Computed values

r²SCAN+rVV10 with HSE06 band edges predicts that antisite selenium on the sulfur sublattice in ordered SrSe0.75S0.25 (P4/mmm) (under the most favorable growth conditions for the defect) has a formation energy for EF in the middle of the band gap of -0.09 eV. HSE06 gives copper at an interstitial site in α-Li2O an E(2+/+) - E_VBM of 1.25 eV, an E_CBM - E(2+/+) of 5.41 eV, an E(0/-) - E_VBM of 6.10 eV and an E_CBM - E(0/-) of 0.55 eV. r²SCAN gives NiTi3N4 (P21/m) (remark: the magnetic order is undecided) a magnetic moment per atom of 0.00 μB/atom. r²SCAN predicts that MgTaB4 (Immm) has an elastic shear modulus of 220 GPa, a Young's modulus of elasticity of 503 GPa, a Poisson's coefficient ν of 0.15, a ρ_calc of 7.51 g/cm³, a bulk modulus B of 234 GPa and an elastic anisotropy index Aᵁ of 0.17. r²SCAN+rVV10 with HSE06 band edges predicts that Fd-3m ZnAl2O4(100) on Pm-3m BaSnO3(100) has a valence-band offset (film minus the substrate) of -2.14 eV and a conduction-band offset (film minus the substrate) of 1.32 eV. r²SCAN+U predicts that a random substitutional alloy of Ga0.25Fe1.75O3 (R-3c) has a volume per atom of 10.1 Å³/atom. vdW-DF3-opt2 predicts that rock-salt ZnO has a volume per atom of 9.9 Å³/atom. In the lab, ZnO (P63mc) shows a volume of 11.90 Å³/atom (298 K, diffraction). r²SCAN predicts that FeCu5Au6 (Immm) has a PDOS(EF) of iron 3d orbitals per eV per atom of Fe of 0.91, a PDOS(EF) of copper 3d orbitals per eV per atom of Cu of 0.088 and a PDOS(EF) of gold 5d orbitals per eV per atom of Au of 0.082. r²SCAN+rVV10 gives Ba4PdP (C2/m) a ρλ figure of merit along the worst transport axis of 72.9 ×10⁻¹⁶ Ω m² and a degree of spin polarization of the current of 9 %. HSE06 predicts that Ba2WO5 (Pnma) has a calculated lowest direct bandgap of 4.42 eV, a calculated energy gap including spin-orbit interaction of 4.33 eV, a ρ_calc of 7.28 g/cm³ and an energy above the convex hull of competing phases of -21 meV atom⁻¹. Measurements on it find a band gap of 3.9 eV (powder, UV-vis diffuse reflectance). r²SCAN predicts that La2Au4GaSn3 (P-4m2) has a ρλ figure of merit along the worst transport axis of 26.0 ×10⁻¹⁶ Ω m². r²SCAN predicts that La2NiCuGe2 (P-6m2) has a NN Cu–Ge separation of 2.42 Å, a NN Ni–Ge separation of 2.42 Å and a NN La–Ni separation of 3.19 Å. r²SCAN+rVV10 gives Fm-3m Pd(111) on P63/mmc MoTe2(0001) (remark: this method failed a lab check: work of separation) a work per unit area to separate the interface into two free surfaces of 1.55 J/m2. r²SCAN gives Co8MnS8 (Fm-3m) a logarithmic derivative of the magnetic moment with respect to volume of 3.77 and a bulk modulus B of 57.0 GPa. revTPSS predicts that ZnSnO2 (Pmmn) has a calculated minimum direct band gap of 1.080 eV. r²SCAN+rVV10 predicts that ordered K0.5Li0.5BeCl3 (R-3) has an occupation n_3p per K atom of 6.0, a centroid of the occupied K 3p PDOS (E_VBM = 0) of -10.77 eV, an occupation n_3p per Cl atom of 5.5 and a centroid of the occupied Cl 3p PDOS (E_VBM = 0) of -1.18 eV.